Calculated properties

AlZn3Cu4Ca2 in P-4m2 by DFT (r2SCAN) => unscreened Drude plasma frequency ħω_p 5.93 eV, unscreened plasma energy (minimum over polarisation directions) 4.88 eV, position of the lowest plasmon resonance 11.63 eV, localized surface plasmon resonance quality factor −ε1/ε2 at 633 nm 2.2, solar-weighted absorptance of an optically thick sample 19 %, T_lum (film thickness 10 nm) 38 %
WSF4 in Pca21 by r2SCAN+U+rVV10 => occupation n_5d per W atom 3.3, normalized first moment of the occupied W 5d projected density of states about the VBM -4.24 eV, occupation n_3p per S atom 4.2, normalized first moment of the occupied S 3p projected density of states about the VBM -0.94 eV, occupation n_2p per F atom 5.5, normalized first moment of the occupied F 2p projected density of states about the VBM -4.06 eV
Pt12Co5Fe in Cmmm by DFT (r2SCAN) => spontaneous magnetization 0.80 T, spin polarization of the density of states at the Fermi level -38 %
BaZnSb2 in P4/nmm by r2SCAN+rVV10 => atomic volume 29.7 Å³ per atom
AlGa3Sr in I4mm by DFT (r2SCAN) => size of the Al NMR quadrupolar coupling CQ 2.94 MHz, position of the highest-frequency peak in the aluminum NQR spectrum 0.883 MHz
sinoite (Si2ON2) by DFT (r2SCAN) => wavenumber of the most intense infrared band 926 1/cm, integrated intensity of the strongest infrared absorption band 1594 km/mol, sum of IR intensities 5744 km/mol, highest LO frequency of the IR-active modes 1228 1/cm
Al2Mo3O12 in P21/c by DFT (r2SCAN) => formation enthalpy -2.46 eV/atom
ordered Hg0.5Cd0.5Se in P3m1, n-type carriers by r2SCAN + spin-orbit coupling (remark: The undoped crystal's own electrons and holes change the coefficient by 10 μV/K or more up to 10¹⁸ per cm³ at 600 K and up to 10¹⁹ at 900 K, and the second set's often at heavier doping and lower temperature too. Those values hang on the gap, and on giving electrons and holes the same relaxation time. r2SCAN usually makes a gap too narrow. HSE06 gives these bands a gap of 0.47 eV) => (PF/τ)_max (300 K, abs(S) ≥ 100 μV/K) 0.47 ×10¹⁰ W/(m K² s), (PF/τ)_max (600 K, abs(S) ≥ 100 μV/K) 1.6 ×10¹⁰ W/(m K² s), (PF/τ)_max (900 K, abs(S) ≥ 100 μV/K) 3.2 ×10¹⁰ W/(m K² s)
Y3La4SrSe8 in R-3m by r2SCAN+rVV10 => average net Bader charge per Sr atom 1.38 e, average net Bader charge per La atom 1.49 e, average net Bader charge per Y atom 1.76 e, average net Bader charge per Se atom -1.58 e
Rb2MnVS4 in Fddd by r2SCAN+rVV10 shifted to the HSE06 gap => refractive index in the long-wavelength limit 2.18, high-frequency dielectric constant 4.74, index of refraction at 589 nm 2.86, static electronic birefringence 0.395, birefringence at 589 nm 1.692, E_onset (direct absorption, α = 1/μm) 2.13 eV
MoVF6 in R-3, (10-10) surface plane, 7.4 Å film by DFT (r2SCAN) => calculated energy gap 0.20 eV
MoYN3 in Ama2 by r2SCAN + spin-orbit coupling (remark: The undoped crystal's own electrons and holes change the coefficient by 10 μV/K or more up to 10¹⁸ per cm³ at 900 K, and the second set's often at heavier doping and lower temperature too. Those values hang on the gap, and on giving electrons and holes the same relaxation time. r2SCAN usually makes a gap too narrow. HSE06 gives these bands a gap of 1.98 eV) => 600 K conductivity-to-relaxation-time ratio (undoped) 6.6e-05 ×10¹⁸ per Ω m s, 900 K conductivity-to-relaxation-time ratio (undoped) 0.0065 ×10¹⁸ per Ω m s
Al2La6GeS14 in P3, holes in the valence band by HSE06 + spin-orbit coupling => Seebeck coefficient S at T = 600 K and doping concentration 1e+18 cm⁻³ 606 μV/K, Seebeck coefficient S at T = 600 K and doping concentration 1e+19 cm⁻³ 409 μV/K, Seebeck coefficient S at T = 600 K and doping concentration 1e+20 cm⁻³ 224 μV/K, Seebeck coefficient S at T = 600 K and doping concentration 1e+21 cm⁻³ 79 μV/K
hexagonal GaS, +2.25% uniaxial strain along [0001] by rev-vdW-DF2 => lowest optical-branch frequency at the BZ center (negative for an imaginary mode) 29.51 1/cm, mean κ_lat (T = 300 K) 21.81 W/(m K), lattice thermal conductivity perpendicular to the c axis at room temperature 32.11 W/(m K), c-axis component of the lattice thermal conductivity tensor at room temperature 1.208 W/(m K), mean phonon thermal conductivity κph at room temperature, excluding phonon-isotope scattering 23.30 W/(m K); vs experiment: unstrained GaS (P63/mmc): thermal conductivity = 10 W/(m K) (single crystal, in the basal plane, 295 K, steady-state heat flow)
Ga4Au7Y3 in C2/m by DFT (r2SCAN) => formation enthalpy -0.68 eV/atom
InCo2Pr in Pmma by DFT (r2SCAN) => intraband plasma frequency 2.90 eV, RMS Fermi velocity 3.63 ×10⁵ m/s, resistivity–mean free path product (ρλ) 23.8 ×10⁻¹⁶ Ω m², minimum unscreened plasma frequency 2.35 eV, plasma frequency along the direction where it is highest 3.65 eV, product of bulk resistivity and mean free path (ρ0λ) along the optimal axis 16.1 ×10⁻¹⁶ Ω m²
V2CdCs2O6Cl2 in Cm by hybrid DFT (HSE06) => high-frequency dielectric constant 3.07, index of refraction (n) 1.75, n_max − n_min 0.068, below-bandgap Fresnel reflectance 0.075, optical polarizability 26.8 Å³ per formula unit
hexagonal GaInO3 by r2SCAN, from the elastic constants => longitudinal elastic wave velocity of the polycrystalline aggregate 6.78 km/s, shear-wave speed in the polycrystal 3.52 km/s, ΘD (elastic) 518 K
Mo2AgYO8 in C2/m, holes in the valence band by r2SCAN + spin-orbit coupling => Seebeck coefficient S at T = 600 K and doping concentration 1e+18 cm⁻³ 743 μV/K, Seebeck coefficient S at T = 600 K and doping concentration 1e+19 cm⁻³ 545 μV/K, Seebeck coefficient S at T = 600 K and doping concentration 1e+20 cm⁻³ 346 μV/K, Seebeck coefficient S at T = 600 K and doping concentration 1e+21 cm⁻³ 148 μV/K
ordered Mg0.25Cd0.25Zn0.5S in I-42m by full matrix elements in PBEsol, on HSE06's bands => mobility of electrons from a full-matrix-element calculation 320 cm²/(V s)
CsOsO3N in Pnma by DFT (r2SCAN) => ΔE(VB1–VB2) 0.00 eV
La2GeWO8 in I-4 by DFT (r2SCAN) => hole effective mass mh* in the (001) plane 5.0 m₀, m*h,∥c 6.0 m₀
TaKO3 in Pm-3m, +2% uniaxial strain along [111] by DFT (r2SCAN) => lowest optical-branch frequency at the BZ center (negative for an imaginary mode) -83.89 1/cm
TiTa14W in Cmmm by DFT (r2SCAN) => average Bader volume of Ti 10.9 Å3, average Bader volume of Ta 18.1 Å3, average Bader volume of W 21.2 Å3